Computed values

PET-MAD-S 1.6 (machine-learned potential) gives a neutral Se-on-S antisite defect (Se$_\text{S}$) in MgCdSSe (P3m1) (36-atom cell, μ$_i$ = μ$_i$(pure element)) an E$_{form}$ of 0.28 eV.

r2SCAN meta-GGA gives Cd$_3$In (Pm$\bar{3}$m) a mass density of 8.25 g/cc, a cohesion energy of 1.37 eV per atom and a density of states at the Fermi energy of 0.31 per eV per atom.

GGA-PBE gives PtSiO4 (Cmcm) a net spin moment of 0.00 Bohr magnetons per atom.

DFT-LDA gives YPd2In (Fm-3m) an electronic density of states near the Fermi level (within about 0.2 eV) of 0.503 states/eV per atom and a ⟨v$_F$⟩ of 6.684 10⁵ m/s.

rev-vdW-DF2 gives α-tantalum hemicarbide an atomic volume of 13.7 Å^3/atom. As measured, it has a volume of 13.77 Å³/atom (293 K, diffraction).

r2SCAN meta-GGA predicts that Na$_4$GeO$_4$ (sodium orthogermanate) (P$\bar{1}$) has an atomic volume of 13.4 Å^3/atom.

r2SCAN+rVV10 gives CaMn2Sb2 (P-3m1) an atomic volume of 26.0 Å^3/atom.

DD-r2SCANH with spin-orbit coupling gives InSbO4 (P21/c) a DD-r2SCANH minimum direct gap minus fundamental gap of 0.00 eV.

PET-OMAD-S (machine-learned potential) predicts that InGa$_2$AlAs$_4$ (P$\bar{4}$2m) has an isotropic shear modulus μ (Hill approximation) of 32.28 GPa, an isotropic Young's modulus in the Voigt–Reuss–Hill (VRH) scheme of 82.24 GPa, a C$_{11}$ of 88.06 GPa, a C$_{12}$ of 45.87 GPa, a C$_{13}$ of 46.95 GPa and a C$_{33}$ of 90.32 GPa.

r2SCAN meta-GGA gives ZrNi$_4$Si$_2$ (P4$_2$/mnm) (ISPIN = 1) a mass density of 7.27 g/cc, a cohesion energy of 5.47 eV per atom and a density of states at the Fermi energy of 0.70 per eV per atom.

r2SCAN meta-GGA predicts that CsAs$_2$F$_7$ (C2) has an enthalpy of formation of -2.45 eV per atom.

r2SCAN meta-GGA gives CuAuAl$_2$Te$_4$ (I$\bar{4}$2m) a computed band gap of 0.81 eV.